First-principles data

Q: What does DFT-r2SCAN give for cubic CaGeO₃ perovskite?
A: The bulk modulus is 206 GPa.
Experiment gives CaGeO3 (orthorhombic perovskite, Pnma) a bulk modulus of 194 GPa (single crystal, high-pressure single-crystal X-ray diffraction).

Q: What does PBEsol+DMFT give for the tantalum vanadium tin selenide Ta₂VSnSe₈ (P3m1)?
A: The max. long-lived d moment (PM state) is 1.251 Bohr magnetons, the maximum short-time (τ = 0) d-shell moment is 2.147 Bohr magnetons and the effective mass enhancement is 1.757.

Task: estimate the DFT-HSE06 result for BrCl₂HRb₄ (P2/m) (remark: without LO-TO splitting).
Answer: top zone-centre optical mode 435 cm-1

Q: What does r²SCAN+rVV10 give for the silver aluminum selenide AgAlSe₂ (Pna2₁)?
A: The mean atomic volume is 24 Å^3/atom.
In the lab, AgAlSe2 (I-42d) shows a volume of 23.83 Å³/atom (diffraction).

Q: What does DFT-PBEsol give for the (110) facet of hafnium vanadium oxide HfV₂O₆ (C2/m) (6.5 Å thick film)?
A: The valence band maximum below the vacuum level is 4.8 eV.

Task: estimate the DFT-r2SCAN result for Cu2ZrTeSeS (C2/m).
Answer: ΔHf -0.8 eV/atom

Q: What does DFT-r2SCAN give for the Co-In compound Co₃In (P2₁/m)?
A: The density ρ is 8.42 g/cm^3, the E_hull (compound itself excluded from the hull) is 123 meV atom⁻¹, the cohesive energy (E_coh) is 4.03 eV/atom and the density of states at the Fermi level is 0.74 per eV per atom.

Q: What does DFT-r2SCAN give for the thallium calcium bismuth oxide TlCaBiO₄ (Imma)?
A: The electron density-of-states effective mass is 0.90 m0, the CB effective density of states at 300 K is 2.2e+19 cm^-3, the E_CB2 − E_CB1 is 1.15 eV, the hole eff. mass is 3.2 m0, the hole density-of-states effective mass is 4.5 m0 and the 300 K effective density of valence-band states NV is 2.4e+20 cm^-3.

Task: estimate the r²SCAN+U+rVV10 result for FePdBr7 (Pc).
Answer: calculated minimum direct band gap 0.91 eV

Task: estimate the DFT-r2SCAN result for Y5AgSe3S (Cm).
Answer: density ρ 5.714 g/cm^3, average nearest-neighbor distance 2.834 Å, a-axis lattice constant 13.65 Å, unit-cell parameter b 4.006 Å, c-axis length 10.09 Å and conventional-cell β 120.1 deg

Q: What does DFT-HSE06 give for Dy on Hf's site in Hf2N2S (Immm) (remark: 4f levels left out)?
A: The transition level ε(0/-1) measured from the VBM is 0.01 eV and the transition level ε(0/-1) measured down from the CBM is 3.19 eV.

Task: estimate the r²SCAN+rVV10 result for amorphous Si43N31H26 at 1.986 g/cm³ (remark: a learned potential made the glass).
Answer: vibrational specific heat (harmonic, T = 500 K) 1.10 J/g·K and vibrational specific heat (harmonic, T = 600 K) 1.18 J/g·K

Task: estimate the DFT-r2SCAN result for the Zr-Mn-Al compound ZrMnAl (Amm2).
Answer: shear modulus G 83.0 GPa, Young's modulus 194 GPa, Poisson's ratio (μ) 0.17, density ρ 5.55 g/cm^3, inverse volume compressibility 97.6 GPa and universal elastic anisotropy (AU) 0.02

Q: What does DD-RSH-CAM give for an O-site vacancy (V(O)) in thoreaulite (O₆SnTa₂) (8f lattice site located at 0.07, 0.08, 0.59) (remark: further charges may be stable)?
A: The transition level ε(+2/+1) measured from the VBM is 2.13 eV, the transition level ε(+2/+1) measured down from the CBM is 1.37 eV, the transition level ε(+1/0) measured from the VBM is 2.16 eV and the transition level ε(+1/0) measured down from the CBM is 1.34 eV.

Task: estimate the DFT-HSE06 result for monoclinic BaIrO3 (C2/m).
Answer: electron effective mass m* 3.90 m0

Q: What does DFT-r2SCAN give for the Sr-Cu-Ga compound Sr₅Cu₂Ga (I4/mcm)?
A: The ΔHf is -0.1 eV/atom.

Q: What does DFT-r2SCAN give for ordered CdS₀.₇₅Te₀.₁₂₅Se₀.₁₂₅ (Pm)?
A: The average distance from the Cd site to its 4 nearest neighbors is 2.600 Å.

Q: What does DFT-HSE06 give for the In-Ni compound In₃Ni₂ (Immm)?
A: The lowest optical phonon frequency at Γ (imaginary shown as negative) is 28.26 cm-1.

Q: What does DFT-r2SCAN give for N₂Nd₄Se₃ (C2/c)?
A: The average LO phonon energy is 34 meV.

Task: estimate the DD-RSH-CAM result for an interstitial H atom (Hᵢ) in CaAl2Si2-type As₂BaMg₂.
Answer: transition level ε(+1/-1) measured from the VBM 0.95 eV and transition level ε(+1/-1) measured down from the CBM 0.88 eV

Q: What does DD-RSH-CAM give for an O-site vacancy (V(O)) in barium platinum oxide Ba₅Pt₂O₉ (P321) (6g site at (0.18, 0.49, 0.47)) (remark: further charges may be stable)?
A: The transition level ε(+1/0) measured from the VBM is 1.49 eV and the transition level ε(+1/0) measured down from the CBM is 3.55 eV.

Task: estimate the DFT-r2SCAN result for the sodium lead magnesium oxide Na₂PbMgO₄ (P2/m).
Answer: distance to the convex hull 32 meV atom⁻¹, cohesive energy (E_coh) 4.09 eV/atom, density ρ 5.88 g/cm^3 and DFT+SOC formation energy -1.803 eV/atom

Task: estimate the DFT-HSE06 result for Rb2Pm2NpS6 (C2/m) (remark: 4f levels left out).
Answer: calculated minimum direct band gap 2.92 eV

Q: What does G0W0 with spin-orbit coupling give for AsInSeZn (R3m)?
A: The calculated energy band gap is 1.0 eV.